Q: What does r2SCAN-L give for PtPd3Te2Se6 (P1)?
A: The density of electronic states g(E) within roughly 0.4 eV on either side of the Fermi level is 0.402 states/eV per atom.

Q: What does HSE give for beta-CuGaO2?
A: The computed minimum direct band gap is 1.74 eV.
In the lab, it shows a band gap of 1.47 eV (powder, diffuse reflectance absorption edge).

Q: What does PET-OMat-S (machine-learned potential) give for Ir2Pt3 (R-3m)?
A: The second-order elastic constant C44 is 66.91 GPa, the Poisson's ratio νH in the Hill approximation is 0.347, the aggregate compressional wave velocity VP is 4.277 km/s, the polycrystalline transverse sound velocity is 2.071 km/s and the Debye temperature from elastic constants is 280.0 K.

Task: estimate the r2SCAN with HSE06 band edges result for Co on Al's site in Al2(CN2)3 (R-3c) (in equilibrium with the phases into which the crystal would decompose).
Answer: charge-state 0 formation energy (EF at the VB maximum) 0.78 eV, charge-state -1 formation energy (EF at the VB maximum) 2.99 eV and charge-state -2 formation energy (EF at the VB maximum) 7.16 eV

Task: estimate the DFT-LDA result for Ge5S4Se (R-3m).
Answer: lowest optical phonon frequency at Γ (imaginary shown as negative) -110.4 cm⁻¹

Task: estimate the Boltzmann equation in the hybrid HSE06 result for Cu2MgSiSeS3 (Cm) (temperature: 300).
Answer: average κL at room temperature (HSE06, BTE) 4.92 W m-1 K-1, lattice thermal conductivity along the least conductive direction at room temperature (BTE, HSE06) 4.45 W m-1 K-1, ratio of maximum to minimum directional lattice thermal conductivity at room temperature from the Boltzmann transport equation with HSE06 1.17, mean ratio of phonon linewidth to phonon frequency at room temperature from the Boltzmann equation with HSE06 force constants 2.90 % and κC/(κP + κC) at room temperature (phonon BTE, HSE06) 2.80 %

Q: What does r²SCAN give for CrMnB4 (Immm)?
A: The net magnetic moment μ is 0.00 μ_B/atom.

Task: estimate the r²SCAN result for Zr4Rh3Ir (I4/mmm).
Answer: ρλ product along the least favorable axis 8.29 ×10⁻¹⁶ Ω m²